Computed values

Crystal; Symmetry; Case; Functional; Remark; Result; lab value
CsTi3O6 (cesium titanium oxide); Immm, #71; -; HSE06; -; calculated energy band gap 0.53 eV; -
LiH2C5O4; P-1; at 300 K; r2SCAN; -; C_V per unit volume 1.81 MJ/(m³ K); -
VN(100) [Fm-3m]/CaO(100) [Fm-3m] stack; -; -; r2SCAN+rVV10; this method failed a lab check: work of separation; ideal work of separation (W_sep) 1.24 J m⁻²; -
iron(IV) fluoride (FeF4); P21/c, #14; -; r2SCAN+U+rVV10 shifted to the HSE06 gap; -; "n (λ = 589 nm, E at 5° to c) 1.80; RI at 589 nm (along b) 1.86; refractive index at 589 nm nearly parallel to a* 2.13"; -
cadmium monoxide (CdO); P63mc, #186; -; r2SCAN; -; volume 16.3 Å³/atom; CdO (Fm-3m): volume = 12.94 Å³/atom (diffraction)
Fe2VGa; P4/mmm; -; r2SCAN; -; "largest local spin moment inside an integration sphere 2.23 Bohr magnetons; energy by which the best altermagnetic configuration is favored over the best non-altermagnetic one -90 meV per magnetic atom"; -
Pb2Sc5Ti2N6 (lead scandium titanium nitride); P63/mmc, #194; -; r2SCAN+rVV10; -; volume 13.4 Å³/atom; -
K2SnCl4·H2O; Pnma, #62; -; r2SCAN; -; ΔH_f -1.57 eV/atom; -
GdBiFe2O6; R3; (01-12) surface; r2SCAN; -; specific surface energy 0.93 J m⁻²; -
Ba7Bi3O2; I4/mmm; (001) surface, ending in BaBi over Ba2O and, on the other side, ending in Ba2O over Bi; r2SCAN+rVV10; -; "averaged surface energy E_surf 0.45 J m⁻²; azimuthally averaged mean surface stress (tensile > 0) 1.2 N/m"; -
LiHgI (lithium mercury iodide); Cmcm, #63; -; r2SCAN+rVV10; -; ΔH_f -0.73 eV/atom; -
PbSnSSe; R3m; +2.4% biaxial strain in the (0001) plane, other dimensions held; r2SCAN; "doubtful: the cells may differ in a second way, such as a distortion that only some of them made, so their differences needn't come from the stated change; without LO-TO splitting"; ω_max(Γ) 217 1/cm; -
Ti-Rh-Ir compound Ti2RhIr; Fm-3m, #225; -; r2SCAN; -; "CIE L* 72; a* -2; b* value -4; chroma C* 5"; -
Ni11IrTa6Te12 (nickel iridium tantalum telluride); Cm, #8; -; r2SCAN+rVV10; -; magnetic moment per atom 0.00 μB/atom; -
MgHgZn2Se4 (magnesium mercury zinc selenide); R3m, #160; -; PBEsol; -; "elastic stiffness constant C13 37.00 GPa; elastic stiffness constant C33 98.23 GPa; elastic stiffness constant C44 15.76 GPa; polycrystalline Poisson's ratio ν (Hill average) 0.345; longitudinal wave speed c_L in a polycrystal 3.791 km s⁻¹; S-wave velocity of the polycrystalline material 1.845 km s⁻¹"; -
a-Ta75P25; -; -; r2SCAN; "a learned potential made the glass; this method failed its lab check"; total thermal conductivity λ at T = 600 K 8.59 W/m·K; -
orthorhombic perovskite lanthanum gallium oxide; -; -; HSE06; -; ΔH_f -2.80 eV/atom; -
hexagonal lanthanum tribromide; -; on the r2SCAN+rVV10 structure; DD-r2SCANH with spin-orbit coupling; -; calculated energy band gap 5.37 eV; band gap = 5.9 eV
cuprous hydride (CuH); P63mc, #186; (11-20) surface, top layer CuH, then CuH; r2SCAN; -; mean tensile surface stress (τ_11 + τ_22)/2 0.2 N/m; -
Sr2LaFe3O9 (strontium lanthanum iron oxide); P-3m1, #164; -; HSE06; -; maximum absolute site-projected moment within Fe spheres 3.79 Bohr magnetons; Sr2LaFe3O9 (P-3c1): ordered moment = 2.53 μB (for Fe, 5 K, neutron powder diffraction)
Sc-Zn-Al compound Sc2Zn16Al; R3m, #160; -; r2SCAN; -; "imaginary dielectric function ε_2 (interband only) at 0.5 eV 70; imaginary dielectric function ε_2 (interband only) at 0.75 eV 64; imaginary dielectric function ε_2 (interband only) at 1 eV 43; imaginary dielectric function ε_2 (interband only) at 1.25 eV 31; imaginary dielectric function ε_2 (interband only) at 1.5 eV 35; imaginary dielectric function ε_2 (interband only) at 2 eV 30"; -
lutetium vanadate (LuVO4); Cmcm, #63; electron transport; HSE06 + spin-orbit coupling; -; "Seebeck coefficient S at room temperature and doping concentration 1e+18 cm⁻³ -530 μV/K; Seebeck coefficient S at room temperature and doping concentration 1e+19 cm⁻³ -333 μV/K; Seebeck coefficient S at room temperature and doping concentration 1e+20 cm⁻³ -152 μV/K; Seebeck coefficient S at room temperature and doping concentration 1e+21 cm⁻³ -43 μV/K"; -
KCl(100) [Fm-3m] covered by Ta(110) [Im-3m], lattice match 2; -; -; r2SCAN+rVV10 with HSE06 band edges; this method failed a lab check: a barrier's change between two metals on one substrate; "Schottky barrier Φ_n 2.08 eV; Schottky barrier Φ_p 4.52 eV"; -
Cs2PoI6; Fm-3m, #225; -; r2SCAN+rVV10; -; energy spacing of the two uppermost valence bands 0.00 eV; -
Nb-V-Mo compound NbV6Mo3; P21/m, #11; -; r2SCAN; -; calculated energy band gap 0.00 eV; -
α-dizirconium oxide phosphate; -; electron transport; HSE06 + spin-orbit coupling; -; "Seebeck coefficient S at room temperature and doping concentration 1e+18 cm⁻³ -640 μV/K; Seebeck coefficient S at room temperature and doping concentration 1e+19 cm⁻³ -441 μV/K; Seebeck coefficient S at room temperature and doping concentration 1e+20 cm⁻³ -244 μV/K; Seebeck coefficient S at room temperature and doping concentration 1e+21 cm⁻³ -60 μV/K"; -
tristrontium diarsenate (Sr3(AsO4)2); P21/c, #14; -; r2SCAN; -; "average Bader volume of Sr 18.5 Å³; average Bader volume of As 7.9 Å³; average Bader volume of O 18.4 Å³"; -
CdTlSb; Pnma; -; r2SCAN+rVV10; -; calculated energy band gap 0.00 eV; -
ordered Hf0.5Zr0.5H2; P4/mmm, #123; -; OFR2; -; "average DOS within approximately ±0.4 eV of the Fermi level 0.209 states/eV per atom; ΔE_mix vs. I4/mmm ZrH2 and I4/mmm HfH2 -1.240 meV atom⁻¹"; -
Y-Zn-In compound Y3Zn4In2; C2/m, #12; -; r2SCAN; -; "C11 136 GPa; C12 48.3 GPa; C13 35.5 GPa; C22 151 GPa; C23 39.6 GPa; C33 129 GPa"; -
La-Mg-Zn compound LaMg3Zn; P21/m, #11; -; r2SCAN; -; calculated energy band gap 0.00 eV; -
Pd-Pt compound Pd5Pt; C2/m, #12; -; r2SCAN; -; "unscreened plasma frequency 6.08 eV; rms band velocity at the Fermi level 3.89 ×10⁵ m/s; ρ_0λ product 6.67 ×10⁻¹⁶ Ω m²; smallest intraband plasma frequency 5.81 eV; ħω_p (max) 6.21 eV; figure of merit ρλ along the optimal transport axis 6.30 ×10⁻¹⁶ Ω m²"; -